CrCa2N3 in P-1; DFT (r2SCAN) (remark: without LO-TO splitting); highest Γ-point phonon frequency: 914 cm⁻¹
CaSiF6 in R-3; DFT (r2SCAN) (remark: without LO-TO splitting); highest Γ-point phonon frequency: 714 cm⁻¹
SrGaAlS4 in P4/nbm; DFT (PBEsol) (remark: without LO-TO splitting); highest Γ-point phonon frequency: 479 cm⁻¹
Cu7Ag2 in Immm; EAM (force field) (remark: without LO-TO splitting); highest Γ-point phonon frequency: 255 cm⁻¹
Au4Ni in I4/mmm; MACE-MPA-0 (machine-learned potential) (remark: without LO-TO splitting); highest Γ-point phonon frequency: 181 cm⁻¹
Sc2MgN in P6_3/mmc; DFT (PBEsol) (remark: without LO-TO splitting); highest Γ-point phonon frequency: 483 cm⁻¹
Cd6ZnS7 in R3m; DFT (PBEsol) (remark: without LO-TO splitting); highest Γ-point phonon frequency: 322 cm⁻¹
Y2GeRuO8 in C2; DFT (r2SCAN) (remark: without LO-TO splitting); highest Γ-point phonon frequency: 796 cm⁻¹
RhCu2F6 in Pnnm; DFT (r2SCAN) (remark: without LO-TO splitting); highest Γ-point phonon frequency: 503 cm⁻¹
C8H18N2O4 in C2/m, at a pressure of 6 GPa; HSE06+D3(BJ) (remark: without LO-TO splitting); highest Γ-point phonon frequency: 3233 cm⁻¹
Y2ZrO3 in I4/mmm, on the lattice of Y2ZrN3; hybrid DFT (HSE06) (remark: without LO-TO splitting); highest Γ-point phonon frequency: 470 cm⁻¹
LaBiCu2O2Se2 in P4mm; DFT (r2SCAN) (remark: without LO-TO splitting); highest Γ-point phonon frequency: 430 cm⁻¹
InIr2Hf in Fm-3m; PET-OMAD-S (machine-learned potential) (remark: without LO-TO splitting); highest Γ-point phonon frequency: 172 cm⁻¹
InAlSbAs in Pmm2; MACE-MPA-0 (machine-learned potential) (remark: without LO-TO splitting); highest Γ-point phonon frequency: 299 cm⁻¹
Sr2Zr3O8 in C2/m; DFT (r2SCAN) (remark: without LO-TO splitting); highest Γ-point phonon frequency: 646 cm⁻¹
Cu5TiSb in P4/mmm; DFT (PBEsol) (remark: without LO-TO splitting); highest Γ-point phonon frequency: 270 cm⁻¹
Al3IrTi in P3m1; PET-MAD-S 1.6 (machine-learned potential) (remark: without LO-TO splitting); highest Γ-point phonon frequency: 384 cm⁻¹
IrCs2F6 in P-3m1; DFT (r2SCAN) (remark: without LO-TO splitting); highest Γ-point phonon frequency: 592 cm⁻¹
NaBiO2 in C2/c; DFT (r2SCAN) (remark: without LO-TO splitting); highest Γ-point phonon frequency: 494 cm⁻¹
GaSc2P in Cmcm, biaxially strained by -0.5% in the (001) plane; DFT (PBEsol) (remark: without LO-TO splitting); highest Γ-point phonon frequency: 384 cm⁻¹
La2Pd2PBiO2 in P4mm, at a pressure of 10 GPa; PET-OMAD-S (machine-learned potential) (remark: without LO-TO splitting); highest Γ-point phonon frequency: 377 cm⁻¹
Co3N in P6_322; PET-OMat-S (machine-learned potential) (remark: without LO-TO splitting); highest Γ-point phonon frequency: 550 cm⁻¹
Sn4S5 in I4/m, +2.4% biaxial strain in the (110) plane, other dimensions held; DFT (r2SCAN) (remark: without LO-TO splitting); highest Γ-point phonon frequency: 217 cm⁻¹
WRu2Ni in P4/mmm, +1% uniaxial strain along [001]; DFT (PBEsol) (remark: without LO-TO splitting); highest Γ-point phonon frequency: 233 cm⁻¹
SrRu2O6 in P-31m; DFT (PBEsol) (remark: without LO-TO splitting); highest Γ-point phonon frequency: 652 cm⁻¹ [experiment: highest zone-centre phonon = 632.5 cm⁻¹ (layered hexagonal, Ru honeycomb, powder, 300 K, polarized Raman)]
Sc6O in P-31m; DFT (PBEsol) (remark: without LO-TO splitting); highest Γ-point phonon frequency: 379 cm⁻¹
MoCuO4 in Cmcm; DFT (r2SCAN) (remark: without LO-TO splitting); highest Γ-point phonon frequency: 970 cm⁻¹
PtSr2H4 in I4/mmm; DFT (PBEsol) (remark: without LO-TO splitting); highest Γ-point phonon frequency: 1993 cm⁻¹
TiP4 in C2/m; PET-OMat-S (machine-learned potential) (remark: without LO-TO splitting); highest Γ-point phonon frequency: 436 cm⁻¹
InGa2BSb4 in Pm, +3% biaxial strain in the (001) plane; DFT (r2SCAN) (remark: without LO-TO splitting); highest Γ-point phonon frequency: 483 cm⁻¹
Pt2MnHf in I4/mmm; DFT (PBEsol) (remark: without LO-TO splitting); highest Γ-point phonon frequency: 215 cm⁻¹
Ba2SiS4 in Pnma; r2SCAN+rVV10 (remark: without LO-TO splitting); highest Γ-point phonon frequency: 558 cm⁻¹